* Ba3 Cl4 F4 Pb1 [P4mm, no. 99]: HSE06 computed direct band gap 5.62 eV, computed band gap including spin-orbit coupling 4.93 eV
* As3 In4 Sb1 [P-43m, no. 215]: GW (G₀W₀@HSE06) computed direct band gap 0.20 eV, Z_VBM 0.74, Z(CBM) 0.76
* kesterite copper magnesium tin selenide: HSE06 computed direct band gap 1.10 eV, calculated density 5.01 g/cm3, signed distance to the hull of all other phases (positive above) -2 meV per atom; vs measured: Cu2MgSnSe4 (tetragonal, I-42m): density 5.188 g/cm³ (directly measured density)
* Li3 Rh2 S6 U1 [C2/m, no. 12]: HSE06 computed direct band gap 0.60 eV
* Bi2CuO4 [I4cm]: HSE06 computed direct band gap 3.35 eV, computed band gap including spin-orbit coupling 3.21 eV; vs measured: Bi2CuO4 (P4/ncc): optical gap 1.76 eV (UV-vis absorption edge)
* As2 Ba1 Mg6 Si2 [I4/mmm, no. 139]: HSE06 computed direct band gap 0.95 eV
* Cs2CuVO4 [C2/m]: r2SCAN+U computed direct band gap 3.14 eV, computed band gap including spin-orbit coupling 3.13 eV
* Bi2MnTe4 [R-3m]: HSE06 computed direct band gap 1.19 eV; vs measured: band gap 0.17 eV (single crystal, 30 K, infrared interband onset)
* Cl5 Mn1 Sc1 [C2/c, no. 15]: HSE06 computed direct band gap 4.66 eV
* Ag3 Bi1 Se3 [R3c, no. 161]: HSE06 computed direct band gap 1.66 eV, computed band gap including spin-orbit coupling 0.70 eV, computed direct gap E_g,dir with spin-orbit coupling included 1.18 eV
* CsCa(NO2)3 [R3]: HSE06 computed direct band gap 4.72 eV, computed band gap including spin-orbit coupling 4.65 eV
* Na6 O1 S8 Si3 [P21/c, no. 14], structure relaxed at the r²SCAN level: r2SCAN0 computed direct band gap 5.72 eV